DFT results

Calculations on fcc Ir (Fm-3m) (under biaxial strain of +3% in the (001) plane) with MEAM (force field) yield a volume of 14.6 Å³ per atom. Experiment gives unstrained Ir (Fm-3m) a volume of 14.15 Å³/atom (diffraction).

With DFT-r2SCAN, we obtain for Cl6K2Pb (P21/c) a volume of 29.8 Å³ per atom.

With EAM (force field), we obtain for CoAgAl2 (Fm-3m) a volume of 15.8 Å³ per atom.

With DFT-r2SCAN, we obtain for BaLu2O5Zn (Pnma) a volume of 13.3 Å³ per atom.